DFT results

PBEsol+SOC gives tetragonal Ti3Mn2Pt [P4/mmm] an unscreened plasma energy ħω_pl of 3.1 eV, a square root of the mean-square Fermi velocity of 0.33 ×10⁶ m/s, a DOS at EF summed over both spin channels of 0.46 per eV per atom, an electron–phonon coupling constant λ of 0.29, a λtr of 0.23 and a phonon energy at which the cumulative transport electron-phonon coupling reaches half its total of 25 meV.

r2SCAN gives tetragonal LuZnSn2 [P4/nmm] an unscreened plasma energy ħω_pl of 5.6 eV, a square root of the mean-square Fermi velocity of 0.85 ×10⁶ m/s, an ω_log of 6.5 meV, an Allen–Dynes root-mean-square phonon frequency ω2 of 10 meV, an electron-phonon coupling constant λ times mean square phonon energy of 73 meV² and a phonon energy at which the cumulative electron-phonon coupling λ(ω) reaches half its total of 8.0 meV.

r2SCAN gives orthorhombic HoRuSi [Pnma] an a-axis plasma energy of 2.1 eV, a Drude plasma frequency along b of 3.7 eV and a ħω_p,c of 3.0 eV.

r2SCAN predicts that cubic ErGa3 [Pm-3m] has an unscreened plasma energy ħω_pl of 7.4 eV, a square root of the mean-square Fermi velocity of 0.94 ×10⁶ m/s, a DOS at EF summed over both spin channels of 0.44 per eV per atom, an electron–phonon coupling constant λ of 0.68, a λtr of 0.68 and a phonon energy at which the cumulative transport electron-phonon coupling reaches half its total of 12 meV.

r2SCAN gives hexagonal Ba2PdCuP2 [P-6m2] an unscreened plasma energy ħω_pl of 3.3 eV, a square root of the mean-square Fermi velocity of 0.66 ×10⁶ m/s, an ω_log of 16 meV, an Allen–Dynes root-mean-square phonon frequency ω2 of 21 meV, an electron-phonon coupling constant λ times mean square phonon energy of 140 meV² and a phonon energy at which the cumulative electron-phonon coupling λ(ω) reaches half its total of 13 meV.

r2SCAN gives hexagonal Sc3As2Te [P63/mmc] an a-axis plasma energy of 3.5 eV and a ħω_p,c of 0.57 eV.

r2SCAN predicts that CaLaSn2 [Amm2] has an unscreened plasma energy ħω_pl of 2.5 eV, a square root of the mean-square Fermi velocity of 0.32 ×10⁶ m/s, a DOS at EF summed over both spin channels of 0.70 per eV per atom, an electron–phonon coupling constant λ of 0.46, a λtr of 0.48 and a phonon energy at which the cumulative transport electron-phonon coupling reaches half its total of 12 meV.

r2SCAN gives hexagonal LaPt2B [P6222] an unscreened plasma energy ħω_pl of 2.7 eV, a square root of the mean-square Fermi velocity of 0.44 ×10⁶ m/s, a DOS at EF summed over both spin channels of 0.26 per eV per atom, an electron–phonon coupling constant λ of 0.31, a λtr of 0.32 and a phonon energy at which the cumulative transport electron-phonon coupling reaches half its total of 9.8 meV.

r2SCAN predicts that Hf2Zn [I4/mmm] has an a-axis plasma energy of 4.8 eV and a ħω_p,c of 3.3 eV.

PBEsol+SOC predicts that orthorhombic BaAu [Pnma] has an a-axis plasma energy of 2.1 eV, a Drude plasma frequency along b of 2.7 eV and a ħω_p,c of 2.4 eV.

r2SCAN predicts that monoclinic Nb2Se [C2/m] has an unscreened plasma energy ħω_pl of 2.5 eV, a square root of the mean-square Fermi velocity of 0.29 ×10⁶ m/s, an ω_log of 17 meV, an Allen–Dynes root-mean-square phonon frequency ω2 of 19 meV, an electron-phonon coupling constant λ times mean square phonon energy of 230 meV² and a phonon energy at which the cumulative electron-phonon coupling λ(ω) reaches half its total of 18 meV.

r2SCAN predicts that cubic NiAsSe [P213] has an unscreened plasma energy ħω_pl of 3.6 eV, a square root of the mean-square Fermi velocity of 0.40 ×10⁶ m/s, a DOS at EF summed over both spin channels of 0.52 per eV per atom, an electron–phonon coupling constant λ of 0.26, a λtr of 0.26 and a phonon energy at which the cumulative transport electron-phonon coupling reaches half its total of 19 meV.

r2SCAN gives rhombohedral ordered Zr0.75Ti0.25N [R-3m] an unscreened plasma energy ħω_pl of 7.0 eV, a square root of the mean-square Fermi velocity of 0.79 ×10⁶ m/s, an ω_log of 29 meV, an Allen–Dynes root-mean-square phonon frequency ω2 of 37 meV, an electron-phonon coupling constant λ times mean square phonon energy of 1200 meV² and a phonon energy at which the cumulative electron-phonon coupling λ(ω) reaches half its total of 26 meV.

r2SCAN predicts that CsCl-type LaMg has an unscreened plasma energy ħω_pl of 3.6 eV, a square root of the mean-square Fermi velocity of 0.37 ×10⁶ m/s, a DOS at EF summed over both spin channels of 1.14 per eV per atom, an electron–phonon coupling constant λ of 0.62, a λtr of 0.68 and a phonon energy at which the cumulative transport electron-phonon coupling reaches half its total of 8.4 meV.

PBEsol+SOC gives HfTi3N4 [Cmmm] an unscreened plasma energy ħω_pl of 7.1 eV, a square root of the mean-square Fermi velocity of 0.69 ×10⁶ m/s, a DOS at EF summed over both spin channels of 0.40 per eV per atom, an electron–phonon coupling constant λ of 0.70, a λtr of 0.91 and a phonon energy at which the cumulative transport electron-phonon coupling reaches half its total of 28 meV.

r2SCAN gives MgNiGe [Pnma] an a-axis plasma energy of 3.5 eV, a Drude plasma frequency along b of 5.6 eV and a ħω_p,c of 4.5 eV.

PBEsol+SOC gives tetragonal Ba2Sb [I4/mmm] an unscreened plasma energy ħω_pl of 2.2 eV, a square root of the mean-square Fermi velocity of 0.31 ×10⁶ m/s, a DOS at EF summed over both spin channels of 0.79 per eV per atom, an electron–phonon coupling constant λ of 0.78, a λtr of 0.79 and a phonon energy at which the cumulative transport electron-phonon coupling reaches half its total of 5.8 meV.

r2SCAN gives tetragonal HfNiAu [I4mm] an unscreened plasma energy ħω_pl of 4.4 eV, a square root of the mean-square Fermi velocity of 0.59 ×10⁶ m/s, an ω_log of 13 meV, an Allen–Dynes root-mean-square phonon frequency ω2 of 15 meV, an electron-phonon coupling constant λ times mean square phonon energy of 50 meV² and a phonon energy at which the cumulative electron-phonon coupling λ(ω) reaches half its total of 15 meV.

r2SCAN gives NiSi2 [Fm-3m] an unscreened plasma energy ħω_pl of 5.4 eV, a square root of the mean-square Fermi velocity of 0.73 ×10⁶ m/s, a DOS at EF summed over both spin channels of 0.27 per eV per atom, an electron–phonon coupling constant λ of 0.27, a λtr of 0.31 and a phonon energy at which the cumulative transport electron-phonon coupling reaches half its total of 20 meV. In experiments on it, the plasma energy is 4.6 eV.

r2SCAN predicts that LuNi2B2C [I4/mmm] has an unscreened plasma energy ħω_pl of 4.8 eV, a square root of the mean-square Fermi velocity of 0.40 ×10⁶ m/s, a DOS at EF summed over both spin channels of 0.58 per eV per atom, an electron–phonon coupling constant λ of 1.15, a λtr of 1.10 and a phonon energy at which the cumulative transport electron-phonon coupling reaches half its total of 19 meV. When it is measured, the plasma energy is 4 eV (quoted from Bommeli et al. 1997) and the electron–phonon coupling constant is 1.14 (single crystal, by McMillan's formula, from Tc and the Debye temperature).

r2SCAN gives Sr2Pd6As3 [P-62m] an unscreened plasma energy ħω_pl of 2.7 eV, a square root of the mean-square Fermi velocity of 0.49 ×10⁶ m/s, a DOS at EF summed over both spin channels of 0.22 per eV per atom, an electron–phonon coupling constant λ of 0.15, a λtr of 0.16 and a phonon energy at which the cumulative transport electron-phonon coupling reaches half its total of 12 meV.

r2SCAN gives tetragonal Ti2Rh [I4/mmm] an unscreened plasma energy ħω_pl of 4.0 eV, a square root of the mean-square Fermi velocity of 0.49 ×10⁶ m/s, an ω_log of 25 meV, an Allen–Dynes root-mean-square phonon frequency ω2 of 28 meV, an electron-phonon coupling constant λ times mean square phonon energy of 130 meV² and a phonon energy at which the cumulative electron-phonon coupling λ(ω) reaches half its total of 27 meV.

PBEsol+SOC predicts that Mg4IrCu [I422] has an unscreened plasma energy ħω_pl of 2.5 eV, a square root of the mean-square Fermi velocity of 0.46 ×10⁶ m/s, an ω_log of 15 meV, an Allen–Dynes root-mean-square phonon frequency ω2 of 21 meV, an electron-phonon coupling constant λ times mean square phonon energy of 52 meV² and a phonon energy at which the cumulative electron-phonon coupling λ(ω) reaches half its total of 17 meV.

r2SCAN predicts that hexagonal GaZr3N2 [P63/mmc] has an a-axis plasma energy of 3.1 eV and a ħω_p,c of 3.0 eV.

PBEsol+SOC predicts that tetragonal WB has an a-axis plasma energy of 6.0 eV and a ħω_p,c of 4.6 eV.

PBEsol predicts that D019 Fe3Ge [P63/mmc] has a spin-resolved plasma frequency (majority channel) of 3.1 eV, a majority-spin electronic density of states N_↑(EF) of 0.22 per eV per atom, a majority-spin electron–phonon coupling constant λ of 0.20, a majority-spin transport electron-phonon coupling constant of 0.21, an ωp for minority-spin electrons of 2.5 eV and a minority-spin density of states at the Fermi level of 0.35 per eV per atom.

PBEsol+SOC gives Ti3SnC2 MAX phase an unscreened plasma energy ħω_pl of 3.9 eV, a square root of the mean-square Fermi velocity of 0.46 ×10⁶ m/s, a DOS at EF summed over both spin channels of 0.35 per eV per atom, an electron–phonon coupling constant λ of 0.21, a λtr of 0.24 and a phonon energy at which the cumulative transport electron-phonon coupling reaches half its total of 33 meV.

r2SCAN gives ErNiAl4 [Cmcm] an unscreened plasma energy ħω_pl of 4.5 eV, a square root of the mean-square Fermi velocity of 0.60 ×10⁶ m/s, an ω_log of 20 meV, an Allen–Dynes root-mean-square phonon frequency ω2 of 25 meV, an electron-phonon coupling constant λ times mean square phonon energy of 220 meV² and a phonon energy at which the cumulative electron-phonon coupling λ(ω) reaches half its total of 22 meV.